{"compound": "Cs3Ca2F7", "space_group": "I4/mmm", "system": "(001) surface", "method": "r2SCAN+rVV10", "surface ionisation energy [eV]": 6.42}
{"compound": "HfSrF6", "space_group": "Fm-3m, no. 225", "method": "LDA", "effective mass of electrons [m_e]": 0.65}
{"compound": "Pt2CaO4", "space_group": "P42/mmc, no. 131", "method": "r²SCAN", "Im ε_inter at ħω = 0.5 eV": 46, "Im ε_inter at ħω = 0.75 eV": 39, "Im ε_inter at ħω = 1 eV": 12, "Im ε_inter at ħω = 1.25 eV": 4.9, "Im ε_inter at ħω = 1.5 eV": 2.9, "Im ε_inter at ħω = 2 eV": 2.7}
{"compound": "TaAlO4", "space_group": "F-43m, no. 216", "method": "GGA-PBEsol", "atomic volume [Å³ per atom]": 23.9, "experiment": "TaAlO4 (C2/m): volume = 11.73 Å³/atom (diffraction)"}
{"compound": "Sn3PtSc3", "space_group": "C2/m, no. 12", "method": "r²SCAN", "Im ε_inter at ħω = 3 eV": 14, "Im ε_inter at ħω = 5 eV": 10}
{"compound": "ZnBaOTe", "space_group": "Cmcm, no. 63", "method": "r2SCAN+rVV10 shifted to the HSE06 gap", "calculated energy difference ΔE (absorption onset minus band gap) [eV]": 0.41, "photon energy at which the direct absorption coefficient reaches 10 μm⁻¹ [eV]": 3.88, "α_dir(589 nm) [per μm]": 0.00, "theoretical maximum power conversion efficiency of a 0.5 μm thick solar cell from direct absorption [%]": 6.1}
{"compound": "LiTlS2", "space_group": "I-42d", "method": "r2SCAN shifted to the HSE06 gap", "long-wavelength limit of the optical refractive index n∞": 2.43, "electronic dielectric constant": 5.89, "n(589 nm)": 2.77, "Δn (long-wavelength limit)": 0.006, "birefringence Δn at 589 nm": 0.004, "photon energy at which the direct absorption coefficient reaches 1 μm⁻¹ [eV]": 2.19}
{"compound": "InS", "space_group": "Pnnm, no. 58", "method": "r²SCAN", "ρ_calc [g/cc]": 4.91, "E_compound − E_competing phases [meV per atom]": -37, "cohesive energy of the solid [eV atom⁻¹]": 3.38, "experiment": "density = 5.2 g/cm³ (orthorhombic, 298 K)"}
{"compound": "InZr3Sc", "space_group": "Cmcm, no. 63", "method": "r²SCAN", "remark": "metallic, and in good metals electrons carry most of the heat", "K/μ": 2.45, "longitudinal speed of sound [km s⁻¹]": 4.55, "shear wave velocity [km s⁻¹]": 2.34, "average speed of sound [km s⁻¹]": 2.62, "Debye temperature [K]": 275, "κ_min [W/(m·K)]": 0.64}
{"compound": "Ga4CuPd3Sr2", "space_group": "P-4m2, no. 115", "method": "r²SCAN", "Ga 4p orbital occupancy per atom": 2.3, "gallium 4p band centre (filled states only, Fermi level at zero) [eV]": -2.60}
{"compound": "Eu4Cs3Cl12", "space_group": "Im-3, no. 204", "method": "r2SCAN+rVV10", "spontaneous magnetization [T]": 0.47, "degree of spin polarisation at the Fermi energy [%]": 100}
{"compound": "HfRuZn11", "space_group": "C2/m", "method": "r²SCAN", "real permittivity ε′ at 633 nm": -1.9, "imaginary part of the dielectric constant at a wavelength of 633 nm": 23}
{"compound": "Zr3C2", "space_group": "P-3m1", "method": "r²SCAN", "nearest-neighbour bond length d(Zr–C) [Å]": 2.26}
{"compound": "Sn2ZnHgP4", "space_group": "I-4, no. 82", "method": "r2SCAN+rVV10", "ΔHf [eV atom⁻¹]": -0.13}
{"compound": "Ti2W2GeSi", "space_group": "P4mm", "method": "GGA-PBEsol", "lowest zone-centre optic mode frequency (negative when imaginary) [1/cm]": 113.9}
{"compound": "MgThAsN", "space_group": "R-3m, no. 166", "method": "r²SCAN", "ΔHf [eV atom⁻¹]": -1.49}